Simulation summary

Cr5O8 (space group C2/m) (double counting: following, kelvin: 600) was studied in PBEsol+DMFT at 600 K, where its magnetic-ion contribution to the states at the poorer edge of the DMFT gap (0 if there is no gap or a wide band sets it) equals 0.0 % and its mean persistent Cr moment (DMFT) equals 2.6 Bohr magnetons.
Within PBEsol, Ti (space group Fm-3m) is found to have a lattice constant a of 4.057 Å, a mass density of 4.762 g/cc and a mean distance to the closest neighbouring atom of 2.869 Å. When Ti (fcc, Fm-3m) is measured, a = 4.02 Å (film, nanostructure, nanocrystalline, initial growth stage, ion-beam sputtered). When Ti (hcp, P63/mmc) is measured, the density is 4.507 g/cm³ (293 K).
SnGe2Se2Te (space group P3m1) was studied in PBEsol, where its calculated band gap equals 0.37 eV.
Within r2SCAN, ScMgSi (space group P4/nmm) is found to have a total magnetic moment per atom of 0.00 μB per atom.
Li2SrHfF8 (space group I-4) was studied in r2SCAN (remark: without LO-TO splitting), where its highest Γ-point phonon frequency equals 524 cm^-1.
CdPtF6 (space group R-3) was studied in PBEsol, where its mass density equals 6.314 g/cc, its mean distance to the closest neighbouring atom equals 1.980 Å, its lattice constant a equals 5.133 Å, its cell parameter along the c axis equals 14.58 Å and its avg. NN distance at the Pt site (6 neighbors) equals 1.944 Å. In the lab, it shows a density of 6.28 g/cm³ (LiSbF6 type, powder) and a = 5.116 Å (single crystal, X-ray diffraction).
Within r2SCAN, LiBa2InS4 (space group C2) is found to have a total magnetic moment per atom of 0.00 μB per atom.
Within r²SCAN+U+rVV10, VBrCl (space group Pbcm) is found to have a ΔE_f of -1.26 eV atom⁻¹.
BaVF7 (space group P312) was studied in r²SCAN+U, where its mass density equals 4.14 g/cc and its energy above the convex hull of competing phases equals 45 meV atom⁻¹.
Ba3SnTi2O9 (space group P4/mmm) was studied in PBE, where its mass density equals 6.283 g/cc, its mean distance to the closest neighbouring atom equals 2.184 Å, its lattice constant a equals 4.084 Å, its cell parameter along the c axis equals 12.21 Å and its avg. NN distance at the Ba site (12 neighbors) equals 2.885 Å.
Within PET-OMAD-S (machine-learned potential), Li (space group Fm-3m) is found to have a Hill shear modulus of 6.42 GPa, a polycrystalline Young's modulus (Hill) of 16.61 GPa, a stiffness matrix element C11 of 17.18 GPa, a stiffness matrix element C12 of 11.54 GPa, a stiffness matrix element C44 of 11.03 GPa and a Poisson's ratio from the Hill-averaged bulk and shear moduli of 0.294. In experiments on Li (Im-3m), the shear modulus is 4.22 GPa. In experiments on Li (bcc, Im-3m), the Poisson's ratio is 0.359. In experiments on Li (phase not stated), the Young's modulus is 11.5 GPa (83 K, low reliability).
RbRu2O5F (space group I-4m2) was studied in r2SCAN, where its mass density equals 4.91 g/cc, its energy above the convex hull of competing phases equals -14 meV atom⁻¹ and its cohesive energy (E_coh) equals 4.62 eV atom⁻¹.